HSE run on Ba2ZnGe2OS6 [P-42_1m], (110) surface plane, outermost layer half a plane of Zn, subsurface 2 S, from the bulk band edges finished: surface ionization energy = 6.43 eV
r²SCAN run on Ba2Ge [Pnma], (001) surface plane finished: surface ionization energy = 1.99 eV
r2SCAN+rVV10 run on AcCl3 [P6_3/m], (12-30) surface plane, outermost layer Cl, subsurface Cl, Ac and 2 Cl, from the bulk band edges finished: surface ionization energy = 8.16 eV
HSE run on CuAlSeS [Cc], (11-1) surface, ending in Se over Al, Se and Al, from the bulk band edges finished: surface ionization energy = 6.20 eV
r²SCAN run on CaCoN [P42/mmc], (001) surface, ending in half a plane of Ca over CoN, from the bulk band edges (remark: The ionisation energy lies outside the usual range, so it may be wrong) finished: surface ionization energy = 1.27 eV
MS1 run on FrPbBi [Imm2], (100) surface plane, slab thickness = 10.3 Å finished: surface ionization energy = 3.18 eV
HSE run on KZrF5 [Immm], (001) surface plane, slab thickness = 9.1 Å finished: surface ionization energy = 11.06 eV
GAM run on Ag3GeS4 [Pmn2_1], (110) surface plane, slab thickness = 10.2 Å finished: surface ionization energy = 5.85 eV
r²SCAN run on titanite-type CaAlTaO5, (001) surface plane, outermost layer half a plane of CaAlO, subsurface O, from the bulk band edges finished: surface ionization energy = 6.99 eV
r2SCAN+rVV10 run on V2Te9 [C2/c], (010) surface plane, outermost layer 3 Te, subsurface 2 Te, from the bulk band edges finished: surface ionization energy = 4.85 eV
r²SCAN run on scheelite-type KTcO4 [I41/a], (101) surface, ending in O over O, Tc and O, from the bulk band edges finished: surface ionization energy = 9.02 eV
N12 run on MnGa2O4 [C2/m], (110) surface plane, slab thickness = 5.7 Å (remark: not the ground state) finished: surface ionization energy = 4.29 eV
r²SCAN run on BiScMoO6 [P-31c], (11-24) surface plane, outermost layer O, subsurface O and BiScMoO2, from the bulk band edges finished: surface ionization energy = 6.18 eV
HSE run on Bi2O2(SeO4) [Ccce], (011) surface plane, outermost layer O, subsurface Bi, from the bulk band edges finished: surface ionization energy = 7.26 eV
HSE run on RuGa3 [P4_2/mnm], (001) surface plane, outermost layer half a plane of Ga, subsurface RuGa, from the bulk band edges finished: surface ionization energy = 4.47 eV
r2SCAN+rVV10 run on MgHg4S5 [P3m1], (10-10) surface, ending in Hg5S5 over Mg2Hg3S5, from the bulk band edges finished: surface ionization energy = 5.87 eV
r2SCAN+rVV10 run on In4AsP3 [Amm2], (100) surface plane, outermost layer In2AsP, subsurface In2P2, from the bulk band edges finished: surface ionization energy = 5.28 eV
HSE run on LuTa3O9 [P2_1/m], (10-1) surface plane, outermost layer Lu, subsurface 2 O, from the bulk band edges finished: surface ionization energy = 7.22 eV
PBEsol+SOC run on H2MnOCl2 [Pnma], (100) surface, 4.4 Å film finished: surface ionization energy = 5.41 eV
r2SCAN+U run on bonshtedtite (Na3Fe(CO3)(PO4)), (010) surface plane, outermost layer half a plane of Na, subsurface O, from the bulk band edges finished: surface ionization energy = 3.65 eV
rev-vdW-DF2 run on YScN2 [I4_1/amd], (001) surface plane, slab thickness = 13.9 Å finished: surface ionization energy = 3.54 eV
rVV10 run on PdSnSe4 [P2/m], 2D sheet, 1-layer finished: surface ionization energy = 5.74 eV
r2SCAN+rVV10 run on Ca2SbF [Cmce], (110) surface plane, outermost layer F, subsurface Ca, from the bulk band edges finished: surface ionization energy = 3.20 eV
HSE run on cubic Tm2O3, (110) surface plane, outermost layer TmO2, subsurface O, 2 Tm, O, TmO2, Tm, 3 O, 2 Tm, 3 O, Tm, TmO2, O, 2 Tm, O, TmO2, Tm and 3 O, from the bulk band edges (remark: 4f levels left out) finished: surface ionization energy = 6.14 eV
HSE run on Ba4TiRu3O12 [R-3m], (01-12) surface plane, outermost layer BaO2, subsurface O, from the bulk band edges finished: surface ionization energy = 5.05 eV
r2SCAN+rVV10 run on CsCl-type CsI [Pm-3m], (211) surface, ending in half a plane of CsI over CsI, from the bulk band edges finished: surface ionization energy = 5.46 eV [observed: CsI (Pm-3m): surface ionisation energy 6.45 eV (photoelectric threshold)]
PBEsol+D3(BJ) run on Sb6S3Se2Te4 [Cm], 2D sheet, 1-layer (remark: doubtful) finished: surface ionization energy = 4.91 eV
HSE run on MgInBr3 [Pnma], (001) surface, ending in Br over In, from the bulk band edges finished: surface ionization energy = 5.93 eV
r²SCAN run on spinel Sn3N4 [Fd-3m], (211) surface finished: surface ionization energy = 5.31 eV [observed: Sn3N4 (Fd-3m): surface ionisation energy 5.9 eV (film)]
HSE run on CdZn3Te4 [P-43m], (110) surface plane, outermost layer CdZnTe2, subsurface Te, from the bulk band edges finished: surface ionization energy = 5.63 eV
r²SCAN run on Ba3BiRuIrO9 [Cc], (110) surface plane, outermost layer BaBi0.5 (out of Ba2Bi2), subsurface O and 2 O, from the bulk band edges finished: surface ionization energy = 3.13 eV
GGA-PBEsol run on Na2PdH6 [Fm-3m], (111) surface plane, slab thickness = 4.2 Å finished: surface ionization energy = 5.61 eV